First-principles data

PBE predicts that HoTm₃O₆ (No. 148) has a volume of 14.6 A^3/atom. PBE gives tetragonal rubidium superoxide a ρ of 3.15 g cm⁻³, an energy relative to competing phases of -64 meV per atom, a cohesive energy Ec of 3.19 eV per atom and a DOS at EF of 1.11 per eV per atom. As measured, RbO2 (tetragonal, I4/mmm) has a density of 3 g/cm³ (298 K). LDA predicts that zinc-blende cadmium selenide (+2.4% biaxial strain in the (111) plane) has a volume of 28.4 A^3/atom. In experiments on unstrained CdSe (P63mc), the volume is 28.05 Å³/atom (diffraction). r²SCAN+rVV10 gives YCuOSe (P4/nmm) a ρ of 6.37 g cm⁻³, an energy relative to competing phases of 8 meV per atom and a cohesive energy Ec of 5.72 eV per atom. r²SCAN gives W₂IrB₆ (No. 63) a K0 of 322 GPa. HSE06 gives α-lanthanum disulfide (No. 14) a calculated minimum direct band gap of 1.64 eV. a learned potential, at 300 K with vibrations, on a structure that the potential relaxed and DFT didn't gives PrMgCu₂ (No. 194) a V(300 K) from an ML potential including phonons of 19.89 A^3/atom. PBEsol predicts that body-centered cubic molybdenum has an electronic density of states near the Fermi level (within about 0.2 eV) of 0.615 states/eV per atom, a ⟨vF⟩ of 8.062 10⁵ m/s, a Voigt–Reuss–Hill shear modulus of 126.5 GPa, a Hill Young's modulus EH of 330.2 GPa, an elastic stiffness coefficient c11 of 497.2 GPa and an elastic stiffness coefficient c12 of 173.8 GPa. In experiments on it, the shear modulus is 120 GPa (polycrystal, arc-cast), the Young's modulus is 320 GPa (bcc), the C11 is 450 GPa (bcc) and the C12 is 163 GPa (body-centered cubic, quoted earlier experiment). PBEsol gives NiAs-type zirconium monotelluride an electrical resistivity at 300 K of 29.9 μΩ·cm. PBE predicts that NiSnF₆ (No. 148) has a ρ of 4.32 g cm⁻³, an energy relative to competing phases of -64 meV per atom and a cohesive energy Ec of 4.04 eV per atom. HSE06 gives K₂RhInH₆ (No. 160) a calculated E_gap of 2.33 eV. HSE06 gives Rb₂MgGeBr₆ (No. 7) a calculated minimum direct band gap of 2.67 eV. PBE0 gives rock-salt lithium fluoride (at 10 GPa) a calculated E_gap of 13.43 eV. When LiF (Fm-3m) at ambient pressure is measured, the band gap is 13.6 eV (direct). r²SCAN gives β-cristobalite silica (No. 122) a formation enthalpy of -3.05 eV per atom. When SiO2 (alpha quartz, P3121) is measured, the formation enthalpy is -910.94 kJ/mol. HSE06 predicts that Ag3CuF6 (I4/m) has a net magnetization of 0.00 Bohr magnetons per atom. r²SCAN gives NaLi₂AlH₆ (No. 146) a ρ of 1.23 g cm⁻³ and a cohesive energy Ec of 2.48 eV per atom. r²SCAN predicts that Eu2HF3 (Pmn21) has a formation enthalpy of -3.22 eV per atom. r²SCAN gives FePtBe₂ (No. 139) a ρ of 10.47 g cm⁻³, a cohesive energy Ec of 4.91 eV per atom and a DOS at EF of 0.14 per eV per atom. r²SCAN+rVV10 gives KNbO₂ (No. 194) a ρ of 5.45 g cm⁻³ and a cohesive energy Ec of 5.74 eV per atom. PBEsol+DMFT at 600 K with a fixed double counting predicts that CoNbTe2 (P21/c) has a magnetic-ion share of the DMFT DOS at the gap edge where that share is smaller (0 if gapless or if a wide band sets the gap) of 0.0 %. r²SCAN+rVV10 gives RbYO₂ (No. 166) a ρ of 5.08 g cm⁻³, an energy relative to competing phases of -133 meV per atom and a cohesive energy Ec of 5.74 eV per atom. LDA gives the (001) surface of MoCrSi2 (P21) (9.4 Å film) a calculated E_gap of 0.00 eV. r²SCAN gives potassium hexafluorostannate (No. 14) a formation enthalpy of -2.97 eV per atom. r²SCAN gives thallium monoselenide (No. 140) (on the lattice of TlTe) an average nearest-neighbor distance of 3.014 Å and a d_avg (Se site to first-shell neighbours) of 2.878 Å. r²SCAN gives ordered Mg₀.₇₅Zn₀.₂₅O (No. 123) a volume of 9.4 A^3/atom. PBE gives a (101) film of BaMn2P2 (about 11 Å thick, with As for the outermost P) an electronic density of states near the Fermi level (within about 0.2 eV) of 0.689 states/eV per atom, a spin polarization near the Fermi level of -33.88 % and a largest on-site spin moment of 3.090 Bohr magnetons. r²SCAN+U predicts that Cu₃UO₆ (No. 148) has a largest atomic magnetic moment of 0.57 Bohr magnetons, a magnetisation μ0M of 0.00 T and an energy change from FM to the most stable non-FM ordering of -17 meV per magnetic atom. optB86b-vdW predicts that Ca₂Ga₂O₂Se₃ (No. 164) has a formation enthalpy of -1.76 eV per atom. r²SCAN gives FeAsS (P21212) a net magnetization of 0.00 Bohr magnetons per atom. r²SCAN gives Cs₄AuTlSn₃ (No. 9) a formation enthalpy of -0.39 eV per atom. r²SCAN predicts that KGdPt4 (F-43m) has a ρ of 14.20 g cm⁻³, an energy relative to competing phases of -9 meV per atom, a cohesive energy Ec of 5.34 eV per atom and a DOS at EF of 0.67 per eV per atom. DD-r²SCANH with spin-orbit coupling gives double perovskite Pb₂MgTeO₆ (No. 148) a calculated E_gap of 4.61 eV.